r2SCAN meta-GGA gives omeiite (OsAs2) in Pnnm, #58 (evaluated at temperature T = 300 K) a 50% thermal conductivity accumulation frequency at 100 nm grain size of 122 cm-1 and a 90% thermal conductivity accumulation frequency at 100 nm grain size of 219 cm-1.
r2SCAN meta-GGA gives K2(ClF4)(HF2) in P-1, #2 an electron effective mass along a direction 23° from [110] of 7.3 m_0 and an electron effective mass along a direction 17° from [111] of 18 m_0.
r2SCAN meta-GGA gives an ordered Mg0.25Zn0.75S(001) slab in Pm, #6 (ZnS termination above MgS, from the bulk band edges) a CBM depth below vacuum of 3.81 eV.
r2SCAN+rVV10 with HSE06 band edges gives As on Ge's site in MgGeSb2 in I-42d an E_ZPL (hole capture, initial charge 0) of 0.54 eV, a Franck–Condon shift for hole capture at charge 0 of 0.09 eV, a PL band maximum ħω_max for radiative capture of a VBM hole in charge state 0 of 0.45 eV and a spectral width of the emission at T = 300 K (h⁺ capture, initial q = 0) of 0.16 eV.
r2SCAN meta-GGA gives Y2Ir4ZnSi3 in P-4m2 a ρλ product along the least favorable axis of 17.6 ×10⁻¹⁶ Ω m².
r2SCAN+rVV10 gives C5H6N4O in P21/c, #14 a mean C Bader volume of 8.4 Å3, a mean H Bader volume of 4.2 Å3, a mean O Bader volume of 14.3 Å3 and a mean N Bader volume of 14.7 Å3.
r2SCAN+D3(BJ) predicts that ordered SbGaSe1.5Te1.5 in R3m, #160 has an atomic volume of 26.9 Å³ per atom.
r2SCAN meta-GGA gives antiperovskite La3AlN in Pm-3m, #221 a superconducting gap Δ of 0.017 meV, a London length λL of 70 nm, a coherence length ξ of 4400 nm, an electronic specific heat coefficient γ including electron-phonon enhancement of 7.3 mJ/(K² mol of formula units), a sum of the spin-up and spin-down DOS at the Fermi energy of 0.45 per eV per atom and a plasma frequency of 3.3 eV.
BEEF-vdW gives SrHgIn2Ge (strontium mercury indium germanide) in I4mm, #107 a lowest zone-center optical phonon frequency (negative if imaginary) of -29.48 cm-1.
r2SCAN meta-GGA gives the (101) surface plane of TiNbB (titanium niobium boride) in Cmcm, #63 an E_surf of 2.55 J/m².
HSE06 hybrid DFT predicts that LuScSe4 (lutetium scandium selenide) in P4/nmm, #129 (superlattice period 2 + 2) has a density of states within about 0.4 eV of the Fermi energy of 0.123 states/eV per atom.
PBEsol+DMFT gives MnIrO4 (manganese iridium oxide) in P2/m, #10 a maximum PM-phase persistent d-shell moment of 3.062 Bohr magnetons and a largest instantaneous d-electron local moment of 3.256 Bohr magnetons.
PET-MAD-S 1.6 (machine-learned potential) gives ordered Sc0.625Al0.375N in P4mm, #99 a lowest zone-center optical phonon frequency (negative if imaginary) of 78.06 cm-1.
r2SCAN shifted to the HSE06 gap gives CaTiF6 (calcium titanium fluoride) in R-3, #148 a long-wavelength refractive index of 1.46, an optical dielectric constant of 2.12, a refractive index at 589 nm of 1.47, a double refraction at long wavelengths of 0.001, a birefringence at 589 nm of 0.001 and a Vd of 52.
r2SCAN+rVV10 with HSE06 band edges gives an orthorhombic LaFeO3 (100)/orthorhombic perovskite NaMgF3 (001) junction a valence band lineup (LaFeO3 measured from NaMgF3) of 3.83 eV and a conduction band lineup (LaFeO3 measured from NaMgF3) of -2.12 eV.
r2SCAN meta-GGA gives the (211) surface plane of Rh4Zn3Sb (rhodium zinc antimonide) in Im-3m, #229 an electron work function of 4.56 eV.
r2SCAN meta-GGA predicts that Sc2Ru2Si2C in C2/m, #12 has a σ_abs/V for a small spherical nanoparticle in water at λ = 400–700 nm of 13 μm²/μm³ and a σ_abs/V for a small spherical nanoparticle in water at λ = 700–1350 nm of 5.5 μm²/μm³.
r2SCAN meta-GGA predicts that the (10-14) surface of LuCu6Ta7O22 in R-3 (remark: perhaps lowered by a distortion) has an E_surf of 1.23 J/m².
r2SCAN meta-GGA predicts that Sc3Ir4Si4 in Immm has a heat of formation of -1.07 eV/atom.
r2SCAN meta-GGA gives Ca8Zn2Al intermetallic in Immm, #71 a DOS(EF) of 0.69 per eV per atom.
a dielectric-dependent hybrid + spin-orbit coupling predicts that the interface of β-Ga0.75Al1.25O3 with β-Al0.25In0.25Ga1.5O3 on a (010) β-Al0.25Ga1.75O3 substrate has a conduction band lineup (β-Al0.25In0.25Ga1.5O3 measured from β-Ga0.75Al1.25O3) of -1.338 eV, a calculated Eg(β-Ga0.75Al1.25O3) of 6.448 eV and a calculated Eg(β-Al0.25In0.25Ga1.5O3) of 5.039 eV.
r2SCAN meta-GGA predicts that Ag4Cd intermetallic in Immm, #71 (in the Ag4Zn lattice) has a lowest zone-center optical phonon frequency (negative if imaginary) of 62.22 cm-1.
r2SCAN+rVV10 predicts that K3Bi2ScTe6 (potassium bismuth scandium telluride) in C2/m, #12 has a me* of 0.72 m_0.
r2SCAN meta-GGA gives BaScNi4P4 (barium scandium nickel phosphide) in P4/mmm, #123 an absorptive part of the interband relative permittivity at 3 eV of 8.5 and an absorptive part of the interband relative permittivity at 5 eV of 7.1.
EV93 predicts that KHI2 in I4/mcm has a me* of 0.83 m_0.
r2SCAN meta-GGA predicts that Ca2Ru2CAs2 in C2/m, #12 has an average Ca Bader charge of 1.43 e, an average Ru Bader charge of -0.11 e, an average C Bader charge of -1.04 e and an average As Bader charge of -0.80 e.
r2SCAN+rVV10 predicts that Sr5In2Bi6 in Pbam has an elastic modulus c11 of 53.0 GPa, an elastic modulus c12 of 15.3 GPa, an elastic modulus c13 of 23.8 GPa, an elastic modulus c22 of 61.6 GPa, an elastic modulus c23 of 19.7 GPa and an elastic modulus c33 of 65.5 GPa.
r2SCAN meta-GGA gives L12 Pt3Ag in Pm-3m a mean phonon frequency ⟨ω⟩ for Pt atoms of 109 cm-1 and a mean phonon frequency ⟨ω⟩ for Ag atoms of 156 cm-1.
r2SCAN+rVV10 with HSE06 band edges gives a Vac_S center in CsPrS2 (cesium praseodymium sulfide) in R-3m, #166 (remark: further charges may be stable; 4f levels left out) a (+/2+) thermodynamic transition level above the valence band edge of 1.98 eV and a (+/2+) thermodynamic transition level below the conduction band edge of 1.03 eV.
Experiment gives CrPt3 (Pm-3m) an ordered moment of 2.88 μB (for Cr, polarized neutron diffraction). HSEsol predicts that L12 CrPt3 in Pm-3m, #221 has a density of states within about 0.2 eV of the Fermi energy of 0.986 states/eV per atom, a spin polarisation near the Fermi level of 43.00 % and a highest spin moment of any atom of 3.367 Bohr magnetons.
r2SCAN+rVV10 predicts that AgAlGeSe4 in I-4, #82 has a main component Vzz of the EFG tensor at Ag of 3.53 ×10²¹ V/m², a (Vxx − Vyy)/Vzz at the Ag site of 0.00, a main component Vzz of the EFG tensor at Al of -0.108 ×10²¹ V/m², a (Vxx − Vyy)/Vzz at the Al site of 0.00, a magnitude of CQ(Al) of 0.384 MHz and a highest Al NQR frequency of 0.115 MHz.
r2SCAN meta-GGA gives MnAu4 intermetallic in I4/m, #87 a mean Mn on-site force constant of 75 N/m and a mean Au on-site force constant of 100 N/m.